DFT results

BaSrSeS (space group R3m), (10-14) surface plane, terminated by BaSrSeS over BaSrSeS by r²SCAN+rVV10 -> surface energy averaged over both terminations 0.48 J/m2, average isotropic surface stress (positive = tensile) 0.8 N/m
Sr2GeTe2S2 (space group P21/m) by HSE06 + SOC -> σ/τ (undoped, best-conducting axis, 600 K) 0.00047 ×10¹⁸ per Ω m s, σ/τ (undoped, best-conducting axis, 900 K) 0.022 ×10¹⁸ per Ω m s, second-largest eigenvalue of the σ/τ tensor at zero doping and 600 K 0.00024 ×10¹⁸ per Ω m s, second-largest eigenvalue of the σ/τ tensor at zero doping and 900 K 0.010 ×10¹⁸ per Ω m s, intrinsic conductivity per relaxation time σ/τ at 600 K along the least conductive axis 0.00010 ×10¹⁸ per Ω m s, intrinsic conductivity per relaxation time σ/τ at 900 K along the least conductive axis 0.0043 ×10¹⁸ per Ω m s
Y2CmN3 (space group P-3m1) by DFT-r2SCAN -> formation energy from the elements -1.82 eV/atom
rock-salt zirconium nitride by BLYP -> second-order elastic constant C33 471 GPa, second-order elastic constant C44 113 GPa, second-order elastic constant C66 113 GPa; vs measured: C44 138 GPa (295 K, neutron scattering)
LaAu2AlSn (space group P4/nmm) by DFT-r2SCAN -> L* 77, CIELAB a* (+ red, − green) -3, b* 1, CIELAB chroma C* 3
lithium calcium phosphide LiCaP (space group P4/nmm) by DFT-r2SCAN -> volume 19.2 Å³/atom
zinc manganese gallium sulfide ZnMnGa4S8 (space group P-4) by DFT-r2SCAN (remark: without LO-TO splitting) -> highest phonon wavenumber at q = 0 (without LO–TO splitting) 381 cm^-1
ruthenium copper antimonide Ru6Cu3Sb8 (space group P-3m1) by DFT-r2SCAN -> ⟨q_Bader⟩(Ru) -0.43 e, ⟨q_Bader⟩(Cu) 0.12 e, ⟨q_Bader⟩(Sb) 0.28 e
nickel aluminum silicide Ni2Al2Si (space group P-3m1) by DFT-r2SCAN -> modulus of rigidity 104 GPa, Young modulus 258 GPa, ν 0.24, D_calc 5.13 g/cm³, bulk modulus B 164 GPa, universal anisotropic index 0.17
AuIn3P2Te2 (space group P-4m2) by DFT-r2SCAN -> minimum optical phonon frequency ω_min at the Γ point (imaginary modes negative) 12.20 cm^-1
zircon-type ZrSiO4 (space group I4_1/amd), migration of the Ni interstitial, q = 0 by DFT-HSE06 -> migration energy along [0 0 1] 0.04 eV
Er3BeCrS7 (space group P63) by DFT-r2SCAN -> ⟨μ_spin(Cr)⟩ including induced moments 2.86 μB
MgMn2F6 (space group R-3) by DFT-HSE06 -> largest unsigned sphere-projected magnetic moment among manganese sites 4.21 μB
MnCuGa intermetallic (space group P-6m2), (11-20) surface plane, 6.1 Å thick film by DFT-r2SCAN -> WF 4.57 eV
Ag2ZrTeO6 (space group R-3), (02-21) surface plane by DFT-r2SCAN (remark: may be polar) -> E_surf 1.22 J/m2
strontium europium gold antimonide SrEuAuSb (space group F-43m) by r²SCAN+rVV10 -> band center ε_5s − E_VBM of occupied Sb states -9.34 eV, 5p orbital population per Sb atom (occupied states) 4.2, band center ε_5p − E_VBM of occupied Sb states -2.32 eV
cesium iron pyrophosphate (CsFeP2O7) (space group P2_1/c) by r²SCAN+U -> net magnetic moment μ 0.00 Bohr magnetons per atom
C16H12O2 (space group P2_1) by r²SCAN+D3(BJ)-ATM -> volume 9.7 Å³/atom
W4Se5Te3 (space group P3m1), uniaxial [1-100] strain of +3%, laterally clamped by GAM -> calculated band gap 0.26 eV
SrCo2Al9 intermetallic (space group P6/mmm) by DFT-r2SCAN -> intrinsic resistivity at 300 K 12.2 uOhm cm
rhombohedral PtTe(0001) deposited on trigonal MgI2(0001) by r²SCAN+rVV10 -> minimum atom–atom distance between film and substrate 4.05 Å, interface dipole Δ 0.364 eV
niobium platinum silicide NbPtSi (space group Pnma) by DFT-r2SCAN -> stiffness coefficient c44 95.5 GPa, stiffness coefficient c55 93.3 GPa, stiffness coefficient c66 103 GPa
zirconium copper silicide Zr3Cu4Si6 (space group I4/mmm), (001) surface plane, terminated by a half-occupied layer of Si over Zr and, on the other side, terminated by a half-occupied layer of Si over 2 Cu by DFT-r2SCAN -> surface energy averaged over both terminations 1.88 J/m2, average isotropic surface stress (positive = tensile) 2.0 N/m
Ta5Nb6Pt (space group Immm) by DFT-r2SCAN -> orbital-resolved DOS at E_F for Ta 5d (eV⁻¹ per Ta atom) 0.83, orbital-resolved DOS at E_F for Nb 4d (eV⁻¹ per Nb atom) 0.83, orbital-resolved DOS at E_F for Pt 5d (eV⁻¹ per Pt atom) 0.19